Calculated properties

15R-ZnS (R3m), self-trapped electron; DFT-r2SCAN (remark: no self-trapped carrier was found); polaron stabilization energy: 0.00 eV
Fe3RuSi4 (Im-3m, cubic); DFT-r2SCAN; K_0: 268 GPa
Ba5Sb2O2 (P4/mmm, tetragonal), p-type conduction; HSE06+SOC; (PF/τ)_max (300 K, abs(S) ≥ 100 μV/K): 2.6 ×10¹⁰ W/(m K² s)
α-CoI2 (P-3m1); r2SCAN+U+rVV10; c_V(298 K): 0.234 J/g·K
NiPd8Cu2 (C2/m, monoclinic); r2SCAN+SOC; total spin magnetisation (μ₀M_spin): 0.24 T
(001) Hf2MnCo surface (P4/mmm, tetragonal), terminated by Hf over Co; DFT-r2SCAN; WF: 3.92 eV
KAuSe2 (P4/mbm, tetragonal), 600 K; r2SCAN+rVV10; κ-weighted median phonon group velocity for transport along the most conductive direction: 2.0 km/s; median τ_ph (heat carriers, highest-κ direction): 4.1 ps
CsOsCl6 (R-3m); r2SCAN+rVV10; electric field gradient V_zz at Cs: -2.74 ×10²¹ V/m²; EFG asymmetry parameter η at the Cs site: 0.00; magnitude of e²qQ/h at the Cs site: 0.227 MHz; highest nuclear quadrupole resonance frequency of cesium: 0.049 MHz; electric field gradient V_zz at Cl: 19.1 ×10²¹ V/m²; EFG asymmetry parameter η at the Cl site: 0.07
BaZnIn (P63/mmc, hexagonal); DFT-r2SCAN; In 5p PDOS per atom integrated over occupied states: 3.2; occupied In 5p band centre relative to E_F: -1.45 eV
CdCN2 (I-4m2, tetragonal); PET-OMat-S (machine-learned potential); cell volume per atom: 17.4 Å³/atom [measured: CdCN2 (R-3m): volume 13.10 Å³/atom (diffraction)]
Rh2NbIn (I4/mmm, tetragonal); DFT-r2SCAN; elastic tensor component C11: 257 GPa; elastic tensor component C12: 191 GPa; elastic tensor component C13: 172 GPa; elastic tensor component C33: 319 GPa; elastic tensor component C44: 81.5 GPa; elastic tensor component C66: 140 GPa
RbYSe2 (P63/mmc, hexagonal); r2SCAN+rVV10; energy above the hull (EAH): 0.0 meV atom⁻¹; cohesive energy: 4.69 eV atom⁻¹; crystallographic density D_x: 4.58 g/cc
Ti8CoCu3 (P4/mmm, tetragonal); DFT-r2SCAN; number of electrons per f.u. not assigned to any atom: 0.58
Ca3AlP3 (P21/c, monoclinic); DFT-r2SCAN; ratio of bulk modulus to shear modulus: 1.69; longitudinal sound velocity v_L: 6.32 km/s; transverse speed of sound: 3.63 km/s; Debye sound velocity v_D: 4.04 km/s; Debye temperature T_D: 420 K; κ_L,min: 0.93 W/mK
MnWN2 (R3m); DFT-r2SCAN; E_form: -0.59 eV atom⁻¹
Rb2YPuO6 (Fm-3m); r2SCAN+U; Pu 5f PDOS per atom integrated over occupied states: 4.7; normalized first moment of the occupied Pu 5f projected density of states about the VBM: -1.72 eV; O 2p PDOS per atom integrated over occupied states: 4.7; normalized first moment of the occupied O 2p projected density of states about the VBM: -1.61 eV
perovskite EuMnO3; B3LYP, Reuss's bound, as under hydrostatic pressure; K_0: 129 GPa [measured: bulk modulus 185 GPa (orthorhombic, synchrotron XRD)]
Zr3GeO (Cmcm, orthorhombic); DFT-r2SCAN; O 2p PDOS per atom integrated over occupied states: 4.8; occupied O 2p band centre relative to E_F: -7.04 eV
VNbC2 (R-3m); DFT-r2SCAN; E_form: -0.60 eV atom⁻¹
VMoPt2 (P4/mmm, tetragonal); DFT-r2SCAN; interband contribution to ε_2 at 0.5 eV: 35; interband contribution to ε_2 at 0.75 eV: 50; interband contribution to ε_2 at 1 eV: 41; interband contribution to ε_2 at 1.25 eV: 40; interband contribution to ε_2 at 1.5 eV: 43; interband contribution to ε_2 at 2 eV: 40
InOBr/WTeSe bilayer; r2SCAN+rVV10 with HSE06 band edges; E_c(top layer) - E_c(bottom layer): -0.334 eV
AgBSe2 (P-1, triclinic), 2D sheet, 2L; v2-sregTM; conduction band minimum below the vacuum level: 4.10 eV
Ni3AlO6 (P-3m1, trigonal); DFT-r2SCAN (remark: the magnetic order is undecided); maximum magnetic moment on an individual atom: 1.61 μB; saturation magnetic polarisation J_s: 0.29 T; magnitude of the spin polarization at the Fermi level: 88 %; energy change from FM to the most stable non-FM ordering: 0.0 meV per magnetic atom
AlN, H-N pair (H_i–N_i); PBE0 (remark: H_i–N_i(-4) may not be converged); (-4/-2) level relative to the valence band maximum: 5.78 eV
amorphous Ni40W30B20P10; DFT-r2SCAN (remark: a learned potential made the glass); KG electrical resistivity at 300 K: 184 micro-ohm cm
Y8IrZn2 (C2/m, monoclinic); DFT-r2SCAN; K_0: 55 GPa
(0001) Mn2Bi3 surface (R-3c, rhombohedral), 8.7 Å thin film; DFT-HSE06; density of electronic states g(E) within roughly 0.2 eV on either side of the Fermi level: 0.469 states/eV per atom; near-E_F spin polarization: -4.58 %; highest spin magnetic moment among all atomic sites: 4.606 μB
BOS (P1); r2SCAN+rVV10; ΔE(VB1–VB2): 2.64 eV
BaZnMnTe3 (Cmcm); r2SCAN+rVV10; average on-site force constant of Ba: 52 N/m; average on-site force constant of Zn: 80 N/m; average on-site force constant of Mn: 39 N/m; average on-site force constant of Te: 78 N/m
MgCu2-type HfMo2 (111) deposited on monoclinic Y2GeO5 (20-1); r2SCAN+rVV10 (remark: this method failed a lab check: work of separation); work of separation W_sep: 2.58 J/m²
amorphous Hf54Ti24Zr22 oxide; r2SCAN+rVV10 (remark: a learned potential made the glass); minimum thermal conductivity at 300 K (Cahill-Pohl model): 1.0 W/mK; high-temperature amorphous limit of thermal conductivity (Cahill–Pohl): 1.2 W/mK; longitudinal sound velocity: 5.29 km/s; transverse sound velocity: 2.77 km/s
InGaAl2O6 (C2/c, monoclinic); r2SCAN+rVV10; E_form: -2.58 eV atom⁻¹